Simulation summary

DFT-PBEsol gives cubic SrPb3Te4 (Pm-3m) a transverse elastic wave velocity in the polycrystal of 1.759 km/s and a Debye temperature (elastic) of 179.6 K.
DFT (r2SCAN) gives tetragonal AcBiSe (I4/mmm) an E_f of -1.68 eV atom⁻¹.
PET-MAD-S 1.6 (machine-learned potential) predicts that tetragonal Sc2CuAu (P4/mmm) has a mean atomic volume of 18.4 Å³ per atom.
DFT-PBEsol gives rhombohedral Al4C3 (R-3m) (under biaxial strain of +1% in the (0001) plane) an elastic tensor component C33 of 362.1 GPa, an elastic tensor component C44 of 105.0 GPa, a strain energy per atom of 2.880 meV/atom, a mean in-plane stress σ_∥ (positive = tensile) of 4.145 GPa, a polycrystalline Poisson's ratio ν (Hill average) of 0.210 and a speed of sound (longitudinal, polycrystalline) of 10.17 km/s.
rev-vdW-DF2 predicts that tetragonal Li2H(OH) (P4/nmm) has a magnetization M of 0.00 μB per atom.
the Bethe-Salpeter equation (on r2SCAN's bands) predicts that triclinic GaB2F7 (P1) has a Bethe-Salpeter binding energy E_b of the first singlet exciton of 1.946 eV, a total oscillator strength f_tot of the first bright exciton of 5.58 per nm³, a f_osc (first bright exciton, optimal polarization) of 16.7 per nm³ and a singlet–triplet energy gap ΔE_ST of 2617.4 meV.
DFT (r2SCAN) gives tetragonal Sc2FeRh4SiB2 (P4/mbm) a density of 8.17 g/cm³, a signed distance to the hull of all other phases (positive above) of -4 meV/atom, a crystal binding energy relative to isolated atoms of 6.04 eV atom⁻¹ and an electronic density of states at the Fermi level N(E_F) of 0.17 per eV per atom.
PBEsol, harmonic predicts that NaBiO2 (C2/c) (element: Na) has a lowest Γ-point optical phonon frequency (PBEsol, negative if imaginary) of 74 cm⁻¹, a PBEsol maximum zone-center phonon frequency without the nonanalytic term of 450 cm⁻¹, a lowest phonon frequency at cell-doubling q-points (PBEsol, negative if imaginary) of 35 cm⁻¹, a GGA-PBEsol frequency of the leading phonon instability (negative, 0 if absent) of 0 cm⁻¹, an upper edge of the PBEsol phonon spectrum of 560 cm⁻¹ and an average phonon wavenumber in GGA-PBEsol of 229 cm⁻¹.
DFT (r2SCAN) predicts that tetragonal PbThTe (P4/nmm) has a phonon-limited resistivity along the most conductive direction at 300 K of 9.24 micro-ohm cm, a ratio of the resistivity along the least conductive direction to that along the most conductive of 25.78, a phonon contribution to the resistivity at 77 K (Ziman formula, r2SCAN meta-GGA) of 2.82 micro-ohm cm, a temperature coefficient of the phonon-limited resistivity at 300 K in r2SCAN of 0.34 % per K, a Drude momentum relaxation time at T = 300 K calculated with r²SCAN of 19.8 fs and a r2SCAN plasma frequency of 4.26 eV.
DFT (r2SCAN) predicts that TaSeS (P3m1) has a density of 7.42 g/cm³, a signed distance to the hull of all other phases (positive above) of 31 meV/atom, a crystal binding energy relative to isolated atoms of 5.52 eV atom⁻¹ and an electronic density of states at the Fermi level N(E_F) of 0.54 per eV per atom.
DFT (r2SCAN) predicts that AgCr2O4(SO4)2 (P-1) has a magnetization M of 0.06 μB per atom.
Measurements on unstrained ZnGeN2 (orthorhombic, Pna21) find a band gap of 3.3 eV. PBE0@PBE predicts that rhombohedral ZnGeN2 (R-3m) (under biaxial strain of -2.4% in the (0001) plane) has a calculated direct band gap of 3.155 eV.
DFT (r2SCAN) gives La2MgAl2S7 (P-421m) a density of 3.27 g/cm³ and a crystal binding energy relative to isolated atoms of 4.96 eV atom⁻¹.
MACE-MPA-0+D3(BJ) (machine-learned potential) predicts that a 2D sheet of rhombohedral GeCrTe3 (R-3) (2-layer) has a cleavage energy E_cl of 0.49 J m⁻².
In the lab, SrSe (Fm-3m) shows a volume of 30.23 Å³/atom (diffraction). DFT-PBEsol predicts that rock-salt SrSe (Fm-3m) has a mean atomic volume of 29.9 Å³ per atom.
r2SCAN+rVV10 gives tetragonal HgGa2Se4 (I-42m) a Fröhlich polaron coupling constant α_e of conduction-band electrons of 0.45, a large electron polaron binding energy of 9.6 meV, a Fröhlich hole–LO-phonon coupling constant α of 0.99, a large hole polaron binding energy of 21.6 meV, a mode-averaged longitudinal polar-optical phonon energy of 21 meV and a static dielectric constant ε_0 in the Fröhlich polaron model of 12.4.